- Mn2TiB2 in I4/mmm: r2SCAN cell volume per atom 10 Å³ per atom
- Na3AsS4 (sodium thioarsenate) in I-43m: r2SCAN cell volume per atom 22 Å³ per atom
- C11H18Cl2N4OZn in P-1: r²SCAN+rVV10 cell volume per atom 10 Å³ per atom
- Mg3SSeTe in Cm: r2SCAN cell volume per atom 27 Å³ per atom
- SnSbTe3 in R3m: r²SCAN+rVV10 cell volume per atom 32 Å³ per atom
- Fe3Y4C5 in C2/m: r2SCAN cell volume per atom 15 Å³ per atom
- Pt9Ni2Mo in P4/mmm: r2SCAN cell volume per atom 15 Å³ per atom
- Ni2PdMn3Fe6 in P4/mmm: PBEsol (remark: doubtful) cell volume per atom 11 Å³ per atom
- HfAg2LiNaS4 in P-42m: r²SCAN+D3(BJ) cell volume per atom 24 Å³ per atom
- PtZr2Sb4 in Pbam: r²SCAN+rVV10 cell volume per atom 25 Å³ per atom
- Fe2Ir2CaSrSi4 in C222: HSE06 cell volume per atom 17 Å³ per atom
- Ga3InPAs3 in P3m1: PET-OMat-S (machine-learned potential) cell volume per atom 25 Å³ per atom
- Cu3AsO4 in I-42m, no spin: r²SCAN+rVV10 cell volume per atom 12 Å³ per atom
- C10H14Cl2N4OZn in P-1: r²SCAN+rVV10 cell volume per atom 10 Å³ per atom
- Ge13Si16P3 in P1: r2SCAN cell volume per atom 21 Å³ per atom
- Ti2YLiO6 in R3, +0.5% uniaxial strain along [11-20]: r2SCAN cell volume per atom 11 Å³ per atom
- HgTl3Rb3F8 in R-3m: r2SCAN cell volume per atom 23 Å³ per atom
- Ni6CoFe5 in Immm: r2SCAN cell volume per atom 11 Å³ per atom
- Sn2PuKBr8 in P2/m: r²SCAN+rVV10 cell volume per atom 36 Å³ per atom
- Rb6OTe2 in Fm-3m: N12 cell volume per atom 39 Å³ per atom
- AsF3 in Cmcm: r²SCAN+D3(BJ) cell volume per atom 14 Å³ per atom
- Cd2BeTe3 in P3m1, +2.4% biaxial strain in the (0001) plane: PBEsol+D3(BJ) cell volume per atom 30 Å³ per atom
- Zn2IrY in Cmcm: r2SCAN cell volume per atom 18 Å³ per atom
- C5H5ClIN in P2_1/m: r²SCAN+D3(BJ)-ATM+SOC cell volume per atom 14 Å³ per atom; vs observed: volume = 14.63 Å³/atom (295 K, diffraction)